crystal, symmetry, system, experiment, theory, volume per atom [Å³ per atom]
rhombohedral SrPb3S4, R-3m, +1% uniaxial strain along [1-100], -, r2SCAN, 27.1
triclinic CdHgZn2Se3Te, P1, -, -, HSE06, 27.4
AlB2-type MgB2, P6/mmm, -, volume 9.68 Å³/atom (diffraction), r2SCAN, 9.6
monoclinic Ca2Pd3Sb2, C2/m, -, -, r2SCAN, 21.8
monoclinic Ba2LaZrO6, C2/m, -, -, HSE06, 16.8
monoclinic strontium gallate (SrGa2O4), P21/c, -, volume 14.42 Å³/atom (diffraction), HSE06+D3, 14.0
RbPb2Br5, I4/mcm, -, volume 32.05 Å³/atom (diffraction), PBE, 35.2
triclinic NaYbP2S6, P-1, -, -, vdW-DF2, 24.5
hexagonal ScAlTe2, P-6m2, 2 + 2 superlattice, -, PBEsol, 25.1
wurtzite-derived beryllium silicon nitride, -, -, volume 8.36 Å³/atom (diffraction), "r2SCAN, at 300 K with vibrations", 8.4
hexagonal CaAu2In, P63/mmc, -, -, r2SCAN, 22.2
tetragonal Ba2AgAu4Sb3, P-4m2, -, -, r2SCAN+rVV10, 25.6